[measured] Zn0.94Cd0.06Se (F-43m, 10.5 nm, 4.2 K): electron mass = 0.14 m_e